Computed values

## Cs2AgF4 (Cmce)
DFT-r2SCAN results
hole effective mass along [010]: 0.89 m₀
hole mass parallel to the c-axis: 0.89 m₀

## orthorhombic LiBF₄·H₂O (No. 52)
DFT-r2SCAN results
hole effective mass along [010]: 12 m₀
hole mass parallel to the c-axis: 38 m₀
a-axis hole effective mass: 48 m₀

## orthorhombic Th₂Ta₂O₉ (No. 20)
DFT-r2SCAN results
hole effective mass along [010]: 1.7 m₀
hole mass parallel to the c-axis: 4.5 m₀
a-axis hole effective mass: 8.1 m₀

## tetragonal Cs₂CaMgSb₂ (No. 115)
r2SCAN+rVV10 results
mh (∥ ab): 1.2 m₀
hole mass parallel to the c-axis: 4.6 m₀

## tetragonal LiAgHgI₄ (No. 82)
r2SCAN+rVV10 results
mh (∥ ab): 1.1 m₀
hole mass parallel to the c-axis: 1.2 m₀

## HoSeF (Pnma)
DFT-r2SCAN results
hole effective mass along [010]: 0.38 m₀
a-axis hole effective mass: 1.2 m₀
hole mass parallel to the c-axis: 3.2 m₀

## monoclinic RhH₂Cl₆ (No. 15)
r2SCAN+rVV10 results
hole mass parallel to the c-axis: 2.5 m₀
hole effective mass perpendicular to the bc plane: 20 m₀
hole effective mass along [010]: 23 m₀

## hexagonal Rb₃TeS₂ (No. 189)
r2SCAN+rVV10 results
mh (∥ ab): 14 m₀
hole mass parallel to the c-axis: 0.60 m₀

## Ag3AuF6 (P21/c)
DFT-r2SCAN results
hole mass parallel to the c-axis: 4.7 m₀
hole effective mass along [010]: 4.9 m₀
hole effective mass perpendicular to the bc plane: 28 m₀

## monoclinic CsNaMnCl₄ (No. 11)
r2SCAN+U+rVV10 results
hole effective mass along [010]: 0.85 m₀

## orthorhombic ReSbOF₁₀ (No. 65)
r2SCAN+rVV10 results
a-axis hole effective mass: 14 m₀
hole mass parallel to the c-axis: 25 m₀

## defect chalcopyrite CdGa₂S₄ (No. 82)
DFT-r2SCAN results
mh (∥ ab): 1.4 m₀
hole mass parallel to the c-axis: 1.2 m₀
experiment: hole mass 0.59 m_e (single crystal, 10 K, analysis of measured exciton spectra)

## tetragonal Zr₂ON₂ (No. 139)
DFT-r2SCAN results
mh (∥ ab): 0.49 m₀

## tetragonal RbLiZnTe₂ (No. 119)
r2SCAN+rVV10 results
mh (∥ ab): 0.69 m₀
hole mass parallel to the c-axis: 3.9 m₀

## triclinic AgSbH₂F₈ (No. 2)
r2SCAN+rVV10 results
effective mass of holes at an angle of 19° to [011]: 37 m₀

## NiCoCl4 (P2/m)
r2SCAN+U+rVV10 results
hole effective mass along [010]: 1.7 m₀
a-axis hole effective mass: 2.2 m₀